Simulation summary

crystal, space group, case, method, result, experiment
ScPd5Au2, Pbam, -, DFT (r2SCAN), resistivity–mean free path product along the worst axis 30.1 ×10⁻¹⁶ Ω m², -
NaNbS2, P63/mmc, -, DFT (r2SCAN), cell volume per atom 17.8 Å³ per atom, volume 17.81 Å³/atom (diffraction)
ZrZnGa, P-6m2, -, DFT (r2SCAN), g(EF) 0.36 per eV per atom, -
ZnGaAlSe4, I-4, CB electrons, r²SCAN + SOC, maximum PF/τ at 300 K with a Seebeck coefficient of at least 100 μV/K in magnitude 1.8 ×10¹⁰ W/(m K² s); maximum PF/τ at 600 K with a Seebeck coefficient of at least 100 μV/K in magnitude 11 ×10¹⁰ W/(m K² s); maximum PF/τ at 900 K with a Seebeck coefficient of at least 100 μV/K in magnitude 28 ×10¹⁰ W/(m K² s), -
MgNi6Al3, P21/m, -, DFT (r2SCAN), g(EF) 0.52 per eV per atom, -
ZnBAlS4, I-4, -, PET-OMAD-S (machine-learned potential), lowest zone-center optical phonon frequency (negative if imaginary) 117.5 cm^-1; Tr(κL)/3 at 300 K 11.38 W/m·K; κph(300 K) perpendicular to the c axis 10.19 W/m·K; phonon thermal conductivity along the c-axis at 300 K 13.77 W/m·K; average κL at 300 K (isotopically pure) 11.65 W/m·K, -
SrSbPO6, P312, -, optPBE-vdW, C33 133.2 GPa; C44 45.90 GPa; ν_VRH 0.284; polycrystalline longitudinal sound velocity 6.337 km/s; transverse wave speed cT in a polycrystalline solid 3.481 km/s; ΘD (elastic) 489.8 K, -
La2CuAlS5, Cmc21, for T = 300 K, DFT (r2SCAN), wavenumber below which vibrational modes carry 50% of the heat current 49 cm^-1; wavenumber below which vibrational modes carry 90% of the heat current 164 cm^-1, -